Calculated properties

r2SCAN meta-GGA gives iridium-193 Mössbauer spectra of Ga4 Ir1 La1 in No. 63 an Ir isomer shift relative to Ir metal of 0.43 mm/s.
r2SCAN meta-GGA predicts that the (0 0 1) surface plane of Ag2 Ge1 Mg1 O4 in No. 82 (outermost layer half a plane of AgMg, subsurface 2 O) has a mean E$_{surf}$ of 1.29 J m⁻², an energy of filled surface states above the top of the valence band of 0.58 eV and a directionally averaged mean tensile surface stress f of -1.4 N/m.
r²SCAN+rVV10 predicts that Rb2Ag2CaBr6 in C2/m has a ΔE$_{hull}$ of 68 meV per atom, a cohesive energy per atom of 3.20 eV/atom and a mass per unit volume of 4.08 g cm⁻³.
r²SCAN+rVV10 gives Co1 Te4 W1 in No. 11 a mass per unit volume of 8.38 g cm⁻³, a decomposition energy ΔE$_d$ (compound minus competing phases) of 45 meV per atom, a cohesive energy per atom of 4.01 eV/atom and a total DOS at the Fermi energy of 0.36 per eV per atom.
vdW-DF-C09 predicts that Co3 Mo4 Ni1 Rh8 in No. 8 (+2% biaxial strain in the (010) plane) (remark: doubtful: the run may have ended in a false, metastable or unconverged electronic or spin state) has a net spin moment of 0.04 μ_B/atom.
r2SCAN meta-GGA predicts that Ru2MnAl in Fm-3m has a largest local moment of 2.97 μB, a magnetic polarization J of 0.00 T, an abs(P(E$_F$)) of 0.00 % and a min(E$_{non}$-FM) − E$_{FM}$ of -67 meV per magnetic atom.
r²SCAN+rVV10 predicts that Be1 Br1 Cl1 in No. 46 has a main component V$_{zz}$ of the EFG tensor at Be of -0.047 ×10²¹ V/m², an asymmetry parameter of the electric field gradient at Be of 0.66, a magnitude of the Be quadrupole coupling constant of 0.060 MHz, a position of the highest-frequency peak in the beryllium NQR spectrum of 0.032 MHz, a main component V$_{zz}$ of the EFG tensor at Br of -21.9 ×10²¹ V/m² and an asymmetry parameter of the electric field gradient at Br of 0.23.
HSE06 hybrid DFT gives Mg1 Se4 Zn3 in No. 6 a min. optical phonon freq. at Γ (imag. as negative) of 53.36 cm-1.
r²SCAN+rVV10 with HSE06 band edges gives Au(001) on ZrO2(−111) (baddeleyite structure) a barrier height Φ$_{Bn}$ of 1.83 eV. Experimentally, Au on ZrO2 has a Schottky barrier for electrons of 3.5 eV (ALD film on (100) Si, internal photoemission).
r²SCAN+U predicts that Ce6 O12 Ta1 in No. 148 has an unscreened plasma frequency of 0.21 eV, a √⟨v_F²⟩ of 0.14 ×10⁵ m/s, a product of electrical resistivity ρ and carrier mean free path λ of 164 ×10⁻¹⁶ Ω m², a smallest principal plasma frequency of 0.21 eV, a highest plasma frequency ω$_p$ in any direction of 0.22 eV and a ρλ product along the best axis of 156 ×10⁻¹⁶ Ω m².
r²SCAN+rVV10 gives MnAl (001)/TiPtSn (100) a smallest cross-interface atomic separation of 2.49 Å and a dipole-induced potential shift at the interface of 0.04 eV.
r²SCAN+rVV10 predicts that O7 S1 Te2 in No. 31 has an average volume per atom of 14.2 Å³/atom. In experiments on it, the volume is 14.33 Å³/atom (diffraction).
LDA+SOC gives In2 Pt1 in No. 225 a min. optical phonon freq. at Γ (imag. as negative) of 142.6 cm-1.
r2SCAN meta-GGA predicts that Sc1 Y3 Zn2 in No. 123 has an absorptive part ε$_2$ of the interband dielectric function averaged from 800 to 2500 nm of 25.
r²SCAN+rVV10 with HSE06 band edges predicts that InAs (110) on AlP (110) has a barrier height for holes going from InAs to AlP of 0.963 eV and a barrier height for electrons going from AlP to InAs of -1.01 eV.
HSE06 hybrid DFT predicts that K2BiCu3F12 in R-3m has a calculated VBM–CBM gap of 0.00 eV.
DFT (PBEsol) gives Hf1 Mg1 N2 in No. 141 (+1.2% uniaxial strain along [100]) an E(ε) − E(0) of 1.740 meV per atom and a uniaxial stress σ (positive in tension) of 4.316 GPa.
r2SCAN meta-GGA predicts that Ga4 La2 Pt1 Rh3 in No. 115 (remark: metallic, and in good metals electrons carry most of the heat) has a B/G ratio of 3.80, a longitudinal wave velocity of 4.30 km/s, a sound velocity v$_T$ (shear mode) of 1.90 km/s, an average speed of sound of 2.14 km/s, a T$_D$ of 239 K and a minimum lattice thermal conductivity of 0.63 W m⁻¹ K⁻¹.
r²SCAN+U predicts that O13 Si4 V4 in No. 2 has a B/G ratio of 2.30, a longitudinal wave velocity of 7.34 km/s, a sound velocity v$_T$ (shear mode) of 3.85 km/s, an average speed of sound of 4.31 km/s, a T$_D$ of 572 K and a minimum lattice thermal conductivity of 1.7 W m⁻¹ K⁻¹.
HSE06 hybrid DFT gives the F–C complex (F$_\text{i}$–C$_\text{O}$) in monoclinic ZrO$_2$ (remark: C_O–F_i(+4) can rearrange into a lower defect; C_O–F_i can rearrange into a lower defect; C_O(+6) may not be converged; F_i(+1) can rearrange into a lower defect; F_i can rearrange into a lower defect) an E$_{bind}$ for Fermi level at the host's own trapped hole's level (positive means attraction) of -1.87 eV.
r2SCAN meta-GGA gives K2CuH2F8 in P21/c an elastic stiffness C11 of 39.7 GPa, an elastic stiffness C12 of 17.2 GPa, an elastic stiffness C13 of 13.4 GPa, an elastic stiffness C22 of 39.8 GPa, an elastic stiffness C23 of 8.7 GPa and an elastic stiffness C33 of 23.8 GPa.
r²SCAN+rVV10 predicts that Fm-3m Co2MnSi(110) on F-43m ZnSe(110) has a smallest cross-interface atomic separation of 2.37 Å and a dipole-induced potential shift at the interface of 0.793 eV.
HSE06+D3 gives In1 Se1 in No. 12 (-0.75% biaxial strain in the (100) plane) a min. optical phonon freq. at Γ (imag. as negative) of 66.35 cm-1.
rev-vdW-DF2 gives C1 Ge1 Pb4 Sn2 in No. 160 a density of states within about 0.4 eV of the Fermi energy of 0.363 states/eV per atom, a Voigt–Reuss–Hill shear modulus of 9.43 GPa, a VRH Young's modulus of 25.60 GPa, a maximum phonon frequency at Γ (simulation cell) of 571.2 cm-1, a ν$_H$ of 0.358 and a v$_L$ (polycrystal) of 2.444 km/s.
r²SCAN+rVV10 gives C$_2$H$_{12}$ClNNa$_2$O$_8$P$_2$ in No. 11 a calculated VBM–CBM gap of 5.99 eV.
r2SCAN meta-GGA predicts that Am1 Be1 F6 Rb1 in No. 11 has a ΔE$_{hull}$ of 0.0 meV per atom, a cohesive energy per atom of 5.01 eV/atom, a mass per unit volume of 5.65 g cm⁻³ and a ΔH$_f$ (incl. SOC) of -3.682 eV/atom.
r2SCAN meta-GGA predicts that As1 Co1 Zr2 in No. 38 has an average Bader charge of Zr of 1.42 e, an average Bader charge of Co of -1.19 e and an average Bader charge of As of -1.64 e.
r²SCAN+rVV10 gives Ag1 Au1 Bi1 Se3 in No. 11 an average Bader charge of Ag of 0.42 e, an average Bader charge of Bi of 1.07 e, an average Bader charge of Au of 0.00 e and an average Bader charge of Se of -0.50 e.
r²SCAN + spin-orbit coupling gives Mg2 Mn1 Pt9 in No. 123 a MAE per unit volume of -0.63 MJ/m³, a magnetocrystalline anisotropy energy of -0.72 meV per magnetic atom and a net spin magnetization of 0.26 T.
r²SCAN+rVV10 gives Bi2 Ca3 O1 in No. 63 an optical reflectivity R at 450 nm of 25 %, an optical reflectivity R at 550 nm of 43 %, an optical reflectivity R at 633 nm of 42 % and an optical reflectivity R at 650 nm of 43 %.
r2SCAN meta-GGA predicts that Au1 La1 Si1 Zn2 in No. 44 (+2.4% uniaxial strain along [100], other dimensions held) has a calculated VBM–CBM gap of 0.00 eV.
r2SCAN meta-GGA predicts that Au1 La1 Ni4 in No. 187 has an enthalpy of formation of -0.26 eV/atom.